When MoFeB (Pmma) is calculated with DFT-r2SCAN, the atomic volume is 10.5 Å³/atom.
We ran DFT-r2SCAN on delafossite CuYO2 (R-3m, No. 166) and found that its atomic volume is 15.3 Å³/atom.
We ran DFT-r2SCAN on CaTaNbIr2 (I-4m2) and found that its atomic volume is 20.6 Å³/atom.
When Hg5SeTe4 (Imm2) is calculated with DFT-r2SCAN, the atomic volume is 34.2 Å³/atom.
When WZrBaN4 (P2_1/m, No. 11) is calculated with DFT-r2SCAN, the atomic volume is 17.1 Å³/atom.
We ran DFT-PBEsol on B2 VRu (Pm-3m) and found that its atomic volume is 13.1 Å³/atom. As measured, VRu (Pm-3m) has a volume of 13.37 Å³/atom (diffraction).
We ran r2SCAN+U on La2Mo2O7 (I41/a) and found that its atomic volume is 13.6 Å³/atom. Experiment gives La2Mo2O7 (Pnnm) a volume of 13.05 Å³/atom (diffraction).
When orthorhombic Mo2C is calculated with r2SCANh, the atomic volume is 12.3 Å³/atom.
We ran PET-OMAD-S+D3(BJ) (machine-learned potential) on Hf3S4Se2 (Cm, No. 8) and found that its atomic volume is 21.1 Å³/atom.
When ZnS (P6_3mc, No. 186) (pressure: 5 GPa) is calculated with DFT-r2SCAN, the atomic volume is 18.5 Å³/atom. In experiments on ZnS (10-layer polytype, P63mc) at ambient pressure, the volume is 19.76 Å³/atom (diffraction).
We ran DFT-r2SCAN on Al5Mn2 (P6_3/mmc, No. 194) and found that its atomic volume is 14.6 Å³/atom.
When ordered Cd0.2Zn0.8Se0.8Te0.2 (Imm2, No. 44) (pressure: 1.5 GPa) is calculated with DFT-HSE06, the atomic volume is 24.7 Å³/atom.